First-principles data

| crystal | symmetry | case | method | remark | result | experimental value |
|---|---|---|---|---|---|---|
| ordered Ti2Mo0.5W0.5C2 | Pm, no. 6 | +1.5% (001) biaxial strain | r2SCAN meta-GGA | - | lowest optical phonon at the zone centre (negative if imaginary) 125.5 cm⁻¹ | - |
| 2-manganese tetraphosphide | - | absolute temperature 600 K | r2SCAN meta-GGA | - | lattice thermal conductivity 26 W/(m K); isotopically pure lattice thermal conductivity 26 W/(m K); lattice thermal conductivity in 100 nm grains 17 W/(m K); lattice thermal diffusivity 9.5 mm²/s; isochoric heat capacity 2.69 MJ/(m³ K); heat capacity weighted anharmonic linewidth percent of frequency 0.45 | - |
| orthorhombic NiGe (001) deposited on cubic Bi4Si3O12 (100) | - | - | r2SCAN+rVV10 with HSE06 band edges | this method failed a lab check: a barrier's change between two metals on one substrate | hole barrier 2.84 eV | - |
| Sr7CuBi2 | Cmc21 | - | r2SCAN+rVV10 | - | volume 40.7 Å³/atom | - |
| SrNi2Zn | R-3m | - | r2SCAN meta-GGA | - | field gradient Vzz (Sr) -9.38 ×10²¹ V/m²; field gradient's asymmetry (Sr) 0.00; quadrupole coupling size (Sr) 69.2 MHz; highest NQR line (Sr) 11.5 MHz; field gradient Vzz (Ni) 2.94 ×10²¹ V/m²; field gradient's asymmetry (Ni) 0.00 | - |
| C12H16Cl2O3S | P-1 | - | r2SCAN with spin–orbit coupling | - | valence spin splitting 0.00 meV; valence spin splitting coefficient α 0.00 eV Å; conduction spin splitting 0.00 meV; conduction spin splitting coefficient α 0.00 eV Å | - |
| baghdadite (Ca3ZrSi2O9) | - | - | PBE0 | - | calculated band gap 7.13 eV | - |
| NaLuTe2 | P-3m1, no. 164 | - | r2SCAN+rVV10 | - | hole mass (in the ab plane) 0.33 m_e; hole mass (along c) 3.5 m_e | - |
| La2SnTe | R-3m, no. 166 | - | r2SCAN+rVV10 | - | resistivity times mean free path along worst axis 130 ×10⁻¹⁶ Ω m² | - |
| Sc4AgInGa2 | R-3m, no. 166 | - | r2SCAN meta-GGA | - | volume 20.0 Å³/atom | - |
| Pt5SiP | P4/mmm, no. 123 | - | DFT (PBEsol) | - | lowest optical phonon at the zone centre (negative if imaginary) -42.74 cm⁻¹ | - |
| C16H34Cu2N8O2PtS4 | P-1, no. 2 | - | r2SCAN+rVV10 | - | quadrupole coupling size (O) 6.11 MHz; highest NQR line (O) 1.69 MHz | - |
| Cu2MgO3 | Pmmn | O 1s core level, reference: IrO2, in space group 136 | r2SCAN meta-GGA | - | binding energy from the valence band top 528.89 eV; binding energy shift -1.11 eV; initial state part of the shift -2.05 eV; screening part of the shift 0.95 eV | - |
| Sc4IrAl3 | Pmmm, no. 47 | - | r2SCAN meta-GGA | - | density of states within about 0.4 eV of the Fermi level 0.379 states/eV per atom | - |
| Zr2Pd2InAs | I-42d, no. 122 | - | DFT (PBEsol) | doubtful | mean electron effective mass 0.49 m_e | - |
| TbMn4Al8 | I4/mmm, no. 139 | - | r2SCAN meta-GGA | - | plasma frequency 2.56 eV; rms Fermi velocity 3.61 ×10⁵ m/s; resistivity times mean free path 28.6 ×10⁻¹⁶ Ω m²; lowest plasma frequency 2.30 eV; highest plasma frequency 3.02 eV; resistivity times mean free path along best axis 20.4 ×10⁻¹⁶ Ω m² | - |
| AlCm3TiS7 | P6_3, no. 173 | - | r2SCAN meta-GGA | - | energy above hull 11 meV/atom; cohesive energy 5.32 eV/atom; density 6.68 g/cm³; net moment 5 μB per formula unit; formation energy with spin-orbit coupling -1.941 eV/atom | - |
| layered LiRhO2 | - | (10-14) face, LiRhO2-terminated, with LiRhO2 beneath | r2SCAN meta-GGA | - | filled surface states above valence top 0.22 eV; empty surface states below conduction bottom 0.58 eV; tensile surface stress averaged over directions 1.8 N/m | - |
| Tl2SeCl2F4 | I4/mmm, no. 139 | - | r2SCAN meta-GGA | - | calculated least direct gap with spin-orbit coupling 2.89 eV | - |
| CuBiO2 | C2/m, no. 12 | - | DFT (PBEsol) | - | hole mass (harmonic mean over directions) 1.712 m_e; shear modulus (Hill average) 17.18 GPa; Young's modulus (Hill average) 47.27 GPa; Poisson's ratio (Hill average) 0.376; longitudinal speed of sound in a polycrystal 3.389 km/s; transverse speed of sound in a polycrystal 1.513 km/s | - |
| C17H14FNO3 | P2_1, no. 4 | - | r2SCAN+rVV10 shifted to the HSE06 gap | - | onset of direct absorption at 1 per μm 5.06 eV; calculated onset above band gap 0.00 eV; onset of direct absorption at 10 per μm 5.12 eV; direct absorption at 589 nm 0.00 per μm; efficiency of an ideal solar cell 0.5 μm thick by direct absorption 0.0 % | - |
| diiron silicide | P4/mmm, no. 123 | (101) face, 10.5 Å slab | r2SCAN meta-GGA | - | calculated band gap 0.00 eV | - |
| CoZn4 | I4/mmm, no. 139 | - | r2SCAN meta-GGA | - | interband ε2 (3 eV) 17; interband ε2 (5 eV) 6.1 | - |
| Cd3BeTe4 | I-42m, no. 121 | Cd vacancy (VCd), 2a site, fractional coordinates 0, 0, 0, growth limit where the defect forms most readily | r2SCAN+rVV10 with HSE06 band edges | - | formation energy with Fermi level in mid gap 0.67 eV | - |
| palladium diarsenide | Pnnm, no. 58 | - | r2SCAN meta-GGA | - | colour CIELAB (L*) 79; colour CIELAB (a*) 1; colour CIELAB (b*) -3; colour CIELAB (C*) 3 | - |
| CrV3Se8 | R-3m, no. 166 | - | r2SCAN with spin–orbit coupling | - | magnetic anisotropy constant 0.73 MJ/m³; magnetic anisotropy energy 0.29 meV per magnetic atom | - |
| LiZn2F5 | Cmcm, no. 63 | - | r2SCAN meta-GGA | - | shear modulus 25 GPa; Young's modulus 67 GPa | - |
| zirconium(IV) silicate | I4_1/amd, no. 141 | N substitutional on O neighboring an Al substitutional on Si (NO–AlSi) | PBE0 | Al_Si–N_O(+4) has rearranged away from the named sites | transition level above valence band (+4/+3) 1.79 eV | - |
| CaNiGa2 | Cmcm | - | r2SCAN meta-GGA | - | volume 18.0 Å³/atom | volume 18.29 Å³/atom (293 K, diffraction) |
| La2IrAgZn4 | Amm2, no. 38 | - | r2SCAN meta-GGA | elastically unstable | density 8.69 g/cm³ | - |
| Na4B5C5 | Cm, no. 8 | - | PBEsol with the coupling to phonons | - | Sommerfeld coefficient γ 12.39 mJ/(mol K²) | - |
| ReGe | P213 | on the lattice of ReSi | r2SCAN meta-GGA | - | electron-phonon coupling constant λ 0.644; electrons' mean free path at 300 K 2.502 nm | - |